Simulation summary

Compound & Symmetry & System & Functional & Remark & Result & lab value \\
\hline
YF3 & P-3c1 & - & r2SCAN & - & mean onsite force constant of the yttrium atoms 219 N/m; mean onsite force constant of the fluorine atoms 117 N/m & - \\
Ag6Ga & R-3 & - & r2SCAN & - & resistivity–mean free path product along the worst axis 11.1 ×10⁻¹⁶ Ω m² & - \\
Co(N$_2$H$_5$)$_2$(SO$_4$)$_2$ & P$\bar{1}$ & - & r²SCAN+U+rVV10 & - & band-gap shift per unit pressure -39.2 meV/GPa; calculated derivative of the band gap with respect to ln V 1.77 eV; calculated derivative of the smallest direct gap with respect to ln V 1.76 eV; log-log slope of magnetic moment versus volume 0.00; incompressibility K 45.1 GPa & - \\
Ba2CaAl2P4 & C2/m & Mg on Al's site, in the growth that favours it most & r²SCAN+rVV10 with HSE06 band edges & - & formation energy E$_f$ of the defect with charge 0 for a Fermi level at the top of the valence band 0.76 eV; formation energy E$_f$ of the defect with charge -1 for a Fermi level at the top of the valence band 0.80 eV & - \\
Ti$_3$GaC & Pm$\bar{3}$m & - & RPA@r²SCAN & - & E$_{form}$ -0.66 eV/atom & - \\
AgCuGa$_2$Te$_2$Se$_2$ & C2 & at 300 K & r²SCAN+rVV10 & - & lattice contribution to the thermal conductivity parallel to a 2.2 W/(m·K); lattice thermal conductivity along [010] 1.9 W/(m·K); lattice thermal conductivity along [001] 2.3 W/(m·K) & - \\
LaSnSb$_2$ & P4/mmm & - & r²SCAN+rVV10 & - & calculated VBM–CBM gap 0.00 eV & - \\
Ag$_2$CdSiTe$_4$ & I$\bar{4}$2m & missing Cd atom & r²SCAN+rVV10 with HSE06 band edges & further charges may be stable & number of unpaired electrons (q = -1) 1; number of unpaired electrons (q = -2) 0.00 & - \\
Tl$_2$TiO$_3$ & Pnma & - & QSGW & - & calculated VBM–CBM gap 4.28 eV & - \\
silicon (Si) & Ia$\bar{3}$ & at 4.5 GPa & MS0 & - & average volume per atom 17.5 A^3/atom & Si (Ia-3) at ambient pressure: volume = 18.26 Å³/atom (diffraction) \\
cinnabar (mercuric sulfide) & - & antisite S on the Hg sublattice & r²SCAN+rVV10 with HSE06 band edges & further charges may be stable & number of unpaired electrons (q = +2) 0.00; number of unpaired electrons (q = +1) 1; number of unpaired electrons (q = 0) 0.00 & - \\
c-boron nitride & - & C replacing B adjacent to C replacing N & HSE06 & shallow levels aren't counted & highest charge state in which the defect is stable 1 e; most negative stable charge state 0 e & - \\
Ca$_2$Ti$_2$SnO$_8$ & C2/m & - & HSE12s & - & calculated VBM–CBM gap 5.04 eV & - \\
Na$_6$GaH$_8$ & Fm$\bar{3}$m & - & PBEsol & - & modulus of elasticity in shear 14 GPa; modulus of elasticity 35 GPa & - \\
SrSI & C2/m & - & r²SCAN+rVV10 & - & calculated min. direct gap (incl. SOC) 2.93 eV & - \\
MnHfF$_6$ & R$\bar{3}$ & - & r²SCAN+U & - & DOS effective mass m$_d$* of the conduction band 0.62 m_0; N$_C$ (300 K) 1.2e+19 per cm³; splitting between the lowest CB and the next like-spin CB 0.28 eV; m*$_{DOS}$,h 31 m_0; N$_V$ (300 K) 4.2e+21 per cm³; separation of the two highest valence bands in the VBM spin channel 0.00 eV & - \\